[r2SCAN+D3(BJ)] Ti2WS2Se4 (P3m1): V/N = 21.2 Å³/atom
[PBEsol] SnGe4Si7 (Cm): V/N = 21.9 Å³/atom
[r²SCAN] tetragonal strontium hafnate (I4/mcm): V/N = 13.7 Å³/atom
[r2SCAN+rVV10] Rb3BiBr6 (rubidium bismuth bromide) (Pnma): V/N = 36.9 Å³/atom
[vdW-DF3-opt1] PbBaNCl (Pmm2), at 1.5 GPa: V/N = 25.5 Å³/atom
[r2SCAN+U] BaY2CoO5 (Pnma): V/N = 13.8 Å³/atom [expt.: volume = 13.78 Å³/atom (diffraction)]
[r²SCAN] intermetallic CaLaZn (I4mm): V/N = 30.7 Å³/atom
[EAM (force field)] intermetallic TiTaW6 (Amm2): V/N = 16.3 Å³/atom
[r²SCAN] Tl3Sc3HfS8 (thallium scandium hafnium sulfide) (R-3m): V/N = 24.5 Å³/atom
[r²SCAN] VW5B3 (vanadium tungsten boride) (Cm): V/N = 12.0 Å³/atom
[rev-vdW-DF2] Mo2PtSe4Te2 (P-6m2): V/N = 22.7 Å³/atom
[r²SCAN] intermetallic MgPd2Al9 (I4_1/amd): V/N = 16.8 Å³/atom
[r²SCAN] TaMo2 (P4/mmm): V/N = 16.3 Å³/atom
[r²SCAN] intermetallic MoNi9Sn2 (P4/mmm): V/N = 12.2 Å³/atom
[rMS-RPBEl] Mg3Ga (Pm-3m): V/N = 21.2 Å³/atom
[r²SCAN] ordered Ca0.5Sr0.5O2 (C2/m), at 12 GPa: V/N = 11.8 Å³/atom
[r2SCAN+U] MgVF6 (magnesium vanadium fluoride) (C2): V/N = 11.5 Å³/atom
[PBEsol] ZrPt2Ge3 (zirconium platinum germanide) (I4/mmm): V/N = 17.6 Å³/atom
[optB86b-vdW] YNiSi3 (yttrium nickel silicide) (Cmmm): V/N = 16.2 Å³/atom [expt.: YNiSi3 (Amm2): volume = 16.59 Å³/atom (diffraction)]
[r²SCAN] ordered K0.75Na0.25H (Cmmm): V/N = 20.4 Å³/atom
[r²SCAN] GaSi2PO2N4 (P1): V/N = 12.2 Å³/atom
[vdW-DF-cx] RbTe (P63/mmc): V/N = 45.0 Å³/atom
[r²SCAN] intermetallic Sr2Ir3CuGa4 (P-4m2): V/N = 19.0 Å³/atom
[r2SCAN+rVV10] C18H12N2S2 (C2): V/N = 10.7 Å³/atom [expt.: volume = 11.02 Å³/atom (100 K, diffraction)]